Computed values

- PtCuAl2 (space group Fm-3m): PBEsol lowest optical phonon at the zone centre (negative if imaginary) 101.8 cm⁻¹, mean linear thermal expansion coefficient at 300 K 14.74 10⁻⁶/K, mean Grüneisen parameter at 300 K 2.666, heat capacity at constant pressure at 300 K 95.64 J/(mol K), entropy at 298.15 K 135.44 J/(mol K)
- Al2Y6C (space group Fm-3m): PET-OMAD-S (machine-learned potential) lowest optical phonon at the zone centre (negative if imaginary) 36.55 cm⁻¹, mean linear thermal expansion coefficient at 300 K 9.686 10⁻⁶/K, mean Grüneisen parameter at 300 K 1.060, heat capacity at constant pressure at 300 K 209.88 J/(mol K), entropy at 298.15 K 306.63 J/(mol K)
- InAsO4 (space group I41/a): PET-OMAD-S (machine-learned potential) lowest optical phonon at the zone centre (negative if imaginary) 116.9 cm⁻¹, mean linear thermal expansion coefficient at 300 K 8.925 10⁻⁶/K, mean Grüneisen parameter at 300 K 1.371, heat capacity at constant pressure at 300 K 112.56 J/(mol K), entropy at 298.15 K 112.26 J/(mol K) [observed: InAsO4 (phase not stated): heat capacity 119.32 J/(mol K) (298 K)]
- RuTe2 (space group Pa-3): PET-OMAD-S (machine-learned potential) lowest optical phonon at the zone centre (negative if imaginary) 91.30 cm⁻¹, mean linear thermal expansion coefficient at 300 K 7.365 10⁻⁶/K, mean Grüneisen parameter at 300 K 1.391, heat capacity at constant pressure at 300 K 71.55 J/(mol K), entropy at 298.15 K 99.57 J/(mol K) [observed: heat capacity 72.42 J/(mol K) (powder, 298.15 K, adiabatic calorimetry), standard entropy 94.95 J/(mol K) (powder, 298.15 K, adiabatic calorimetry)]